Computed values

Compound  Symmetry  System  Theory  Remark  Result  expt.
TaSe2  P63/mmc  2D sheet, 3 layers  WC  doubtful: it includes the strain energy of another functional's geometry  cleavage energy 0.06 J/m²  -
Lu3AlO  Pm-3m  -  PBE  -  volume 19.6 Å³ per atom  -
N3Br  Pmc21  -  vdW-DF2  -  volume 25.3 Å³ per atom  -
perovskite HoScO3  -  -  r²SCAN, harmonic  -  ratio of the lowest phonon gap's upper edge to its lower (1 if there is no gap) by r2SCAN 1.02; top of the phonon spectrum by r2SCAN 705 cm⁻¹; lowest optical phonon at Γ (negative if imaginary) by r2SCAN 78 cm⁻¹; mean frequency of O's phonons by r2SCAN 414 cm⁻¹; root-mean-square displacement of O along one axis at 298 K by r2SCAN 0.083 Å; root-mean-square displacement of O along one axis at 0 K by r2SCAN 0.0561 Å  -
HgZnSe2  P3m1  -  PET-OMAD-S (machine-learned potential)  -  lowest optical phonon at the zone centre (negative if imaginary) 31.41 cm⁻¹  -
PbZnTe2  I4/mcm  at 4 GPa  AM05  -  volume 25.9 Å³ per atom  -
Li2CuPb  F-43m  -  r²SCAN  -  lowest optical phonon at the zone centre (negative if imaginary) 120.7 cm⁻¹  -
stishovite (SiO2)  P42/mnm  +2.4% uniaxial strain along [110]  PBEsol  -  volume 8.0 Å³ per atom  unstrained SiO2 (P42/mnm): volume = 7.75 Å³/atom (diffraction)